Computed values

double perovskite Ca2AlNbO6
functional: HSE06
atomic volume: 11.0 Å³/atom

Co2Ta9Se6 [P-62m]
functional: r2SCAN
K0: 117 GPa

ScAlCO [R-3m, rhombohedral], start: r²SCAN
functional: GW (G0W0@r2SCAN)
calculated Eg: 1.54 eV

lithiowodginite (LiTa3O8), (110) slab
functional: r2SCAN
Ead (intact H2, r2SCAN): -0.18 eV

beta-indium iodate, treated as non-magnetic
functional: r2SCAN
atomic volume: 15.3 Å³/atom
measured: In(IO3)3 (R-3): volume = 14.97 Å³/atom (293 K, diffraction)

hexagonal manganese arsenide
functional: r2SCAN
Re(ε) at 633 nm: -6.5
imaginary dielectric function ε2(633 nm): 14

Ti6HfAl [P-6m2], +1% biaxial strain in the (0001) plane, other dimensions held
functional: HSE06
remark: without LO-TO splitting
top zone-centre optical mode: 273 cm-1

ThTe2I2 [C2/m, monoclinic]
functional: rev-vdW-DF2
net magnetic moment μ: 0.00 Bohr magnetons per atom

CsHg2Np3Cl12 [C2/m, monoclinic]
functional: r2SCAN+U
plasma energy ħω_p: 0.36 eV
root-mean-square Fermi velocity: 1.57 ×10⁵ m/s
interconnect figure of merit ρλ: 840 ×10⁻¹⁶ Ω m²
minimum unscreened plasma frequency: 0.03 eV
maximum plasma frequency: 0.58 eV
resistivity × MFP along the best axis: 396 ×10⁻¹⁶ Ω m²

ordered Ca0.25Sr0.75S [P4/mmm, tetragonal]
functional: r2SCAN
unit-cell parameter a: 4.222 Å
c: 11.91 Å
calculated density: 3.373 g/cm^3
average distance from each atom to its closest neighbor: 2.933 Å
shortest center-to-vertex distance in the Sr coordination polyhedron: 2.933 Å
maximum first-shell bond length around strontium: 3.058 Å

arsenopyrite-type iridium pernitride, conduction electrons
functional: r2SCAN + SOC
remark: The undoped crystal's own electrons and holes change the coefficient by 10 μV/K or more up to 10¹⁹ per cm³ at 600 K and up to 10²⁰ at 900 K, and the second set's often at heavier doping and lower temperature too. Those values, of which some even have their sign reversed, hang on the gap, and on giving electrons and holes the same relaxation time. r2SCAN usually makes a gap too narrow. HSE06 gives these bands a gap of 1.10 eV
peak thermoelectric power factor per relaxation time at 300 K: 19 ×10¹⁰ W/(m K² s)
peak thermoelectric power factor per relaxation time at 600 K: 44 ×10¹⁰ W/(m K² s)
peak thermoelectric power factor per relaxation time at 900 K: 65 ×10¹⁰ W/(m K² s)

barium yttrium oxide [Pnma, orthorhombic], (Ba_Y + Y_Ba) defect complex, charge: 0
functional: r2SCAN
E_f (close antisite pair): 2.36 eV

non-crystalline Zr0.48Ta0.29Al0.18Si0.05O2.06
functional: r2SCAN+rVV10
remark: a learned potential made the glass
ε∞: 4.15
static permittivity εs: 18.9

La3Zn4Si2 [C2/m]
functional: r2SCAN
elastic stiffness C44: 49.6 GPa
elastic stiffness C55: 27.3 GPa
elastic stiffness C66: 55.3 GPa
elastic stiffness C15: -13.2 GPa
elastic stiffness C25: 8.7 GPa
elastic stiffness C35: -10.3 GPa

TiV2C2 [Immm, orthorhombic]
functional: r2SCAN
atomic volume: 11.1 Å³/atom

Hf3SnO8 [P2, monoclinic]
functional: HSE06
calculated widest gap in the density of states around EF: 5.476 eV
calculated occupied-unoccupied gap: 5.476 eV

Y3Ga5SnO14 [P321, trigonal]
functional: r2SCAN
r2SCAN band gap before spin-orbit correction: 4.03 eV

P4mm PbTiO3(100) on R-3m RbLuSe2(11-20)
functional: r2SCAN+rVV10 with HSE06 band edges
hole barrier from the film into the substrate: -1.48 eV
electron barrier from the substrate into the film: -1.27 eV

2H-MoS2 [P63/mmc], Ga on Mo's site
functional: r2SCAN+rVV10 with HSE06 band edges
remark: further charges may be stable
ZPL energy for electron capture by the 0 charge state: 1.14 eV
Franck–Condon shift for electron capture at charge 0: 0.05 eV
luminescence band maximum for radiative capture of an electron by the defect with charge 0: 1.09 eV
luminescence band width at 300 K for capture of an electron by the defect with charge 0: 0.12 eV

film of V3B4(110) [Immm] on Sc2Si2O7(010) [C2/m]
functional: r2SCAN+rVV10
shortest distance across the interface: 2.05 Å
dipole potential step across the interface: 1.85 eV

C6H4Cl2CuN2 [P2_1/c, monoclinic]
functional: r2SCAN+rVV10
energy separation to the next valence band of the same spin: 0.00 eV

AgAuIn2O4 [P-6m2, hexagonal], v_O defect, Wyckoff 2h (1/3, 2/3, 0.34), μi from the host's decomposition phases
functional: r2SCAN with HSE06 band edges
remark: further charges may be stable
charge-state +1 formation energy (EF at the VB maximum): 2.86 eV
charge-state 0 formation energy (EF at the VB maximum): 2.34 eV

Y4SnAsSe2 [P2/m, monoclinic]
functional: r2SCAN+rVV10
CIE L*: 63
CIE a*: 1
b* value: -3
metric chroma C*ab: 3

Ca2NpMoO6 [P2_1/c, monoclinic]
functional: r2SCAN+U
average Bader volume of Ca: 11.8 Å³
average Bader volume of Np: 14.9 Å³
average Bader volume of Mo: 12.3 Å³
average Bader volume of O: 13.6 Å³

Ba2In3Ga4Ge [P-4m2, tetragonal]
functional: r2SCAN
maximum ρλ over the transport axes: 90.5 ×10⁻¹⁶ Ω m²

Y3Fe2Ga3O12 garnet
functional: r2SCAN+U
conduction-band effective mass: 13.00 m₀

Tl2CdGeTe4 [I-42m, tetragonal]
functional: r2SCAN+rVV10
high-frequency edge of the phonon DOS: 225 cm-1
maximum longitudinal phonon frequency at the Gamma point: 225 cm-1
DOS-weighted average phonon frequency ωav: 88 cm-1
Debye temperature θD from the average phonon frequency: 169 K
largest frequency gap in the phonon band structure: 48 cm-1
zero-point energy: 16.4 meV atom⁻¹

NaPd7 [P6_3/mmc, hexagonal]
functional: r2SCAN
remark: the magnetic order is undecided
highest magnetic moment on any atom: 0.32 μ_B
saturation magnetic polarisation Js: 0.19 T
modulus of the electron spin polarization P(EF): 40 %
min(E_non-FM) − EFM: 3 meV per magnetic atom

BiGaSe3 [Ama2, orthorhombic], hole carriers
functional: HSE06 + SOC
thermoelectric power (TEP) at 300 K with doping of 1e+18 per cubic centimetre: 569 uV/K
thermoelectric power (TEP) at 300 K with doping of 1e+19 per cubic centimetre: 375 uV/K
thermoelectric power (TEP) at 300 K with doping of 1e+20 per cubic centimetre: 205 uV/K
thermoelectric power (TEP) at 300 K with doping of 1e+21 per cubic centimetre: 75 uV/K

Mg4PtAu3 [P4/mmm, tetragonal]
functional: r2SCAN
g(EF): 0.27 per eV per atom

zircon-type thorium germanate, absolute temperature 600 K
functional: r2SCAN
third-order anharmonic force in classically sampled thermal configurations as a percent of the harmonic force: 20
% of heat-carrying phonon scattering from 4ph processes: 8
100 × κC/(κP + κC): 8

ordered Ge0.5Si0.5O2 [I-4, tetragonal]
functional: r2SCAN
maximum longitudinal piezoelectric stress coefficient: 0.18 C/m²
maximum longitudinal piezoelectric coefficient d33*: 3.8 pC/N
highest shear-mode piezoelectric charge coefficient: 13.2 pC/N
magnitude of the hydrostatic piezoelectric coefficient dh: 0.0 pC/N
largest longitudinal piezoelectric voltage constant: 96.2 mV m/N
highest thickness coupling coefficient k_t²: 1.3 %